[a hybrid's calculation of manganese's light (HSE06 ΔSCF on r²SCAN+U's structure, scaled to measurement)] CsMgCl3 (space group P63/mmc): Mn²⁺ photoluminescence (PL) energy = 1.82 eV
[a hybrid's calculation of manganese's light (HSE06 ΔSCF on r²SCAN+U's structure, scaled to measurement)] CdTa(BF₄)F₆ (space group P2₁/c): Mn²⁺ photoluminescence (PL) energy = 2.57 eV
[a hybrid's calculation of manganese's light (HSE06 ΔSCF on r²SCAN+U's structure, scaled to measurement)] dolomite calcium magnesium carbonate (space group R3̄): Mn²⁺ photoluminescence (PL) energy = 1.83 eV
[a hybrid's calculation of manganese's light (HSE06 ΔSCF on r²SCAN+U's structure, scaled to measurement)] melilite-type Ca₂ZnGe₂O₇: Mn²⁺ photoluminescence (PL) energy = 2.38 eV
[a hybrid's calculation of manganese's light (HSE06 ΔSCF on r²SCAN+U's structure, scaled to measurement)] Ca₂SiB₂O₇ (space group P4̄2₁m): Mn²⁺ photoluminescence (PL) energy = 2.13 eV
[a hybrid's calculation of manganese's light (HSE06 ΔSCF on r²SCAN+U's structure, scaled to measurement)] zinc metagermanate ilmenite: Mn²⁺ photoluminescence (PL) energy = 1.92 eV
[a hybrid's calculation of manganese's light (HSE06 ΔSCF on r²SCAN+U's structure, scaled to measurement)] cadmium(II) chloride (space group I4̄2d): Mn²⁺ photoluminescence (PL) energy = 2.27 eV
[a hybrid's calculation of manganese's light (HSE06 ΔSCF on r²SCAN+U's structure, scaled to measurement)] zinc hexafluorostannate (space group R3̄), ion: Mn2+: Mn²⁺ photoluminescence (PL) energy = 2.35 eV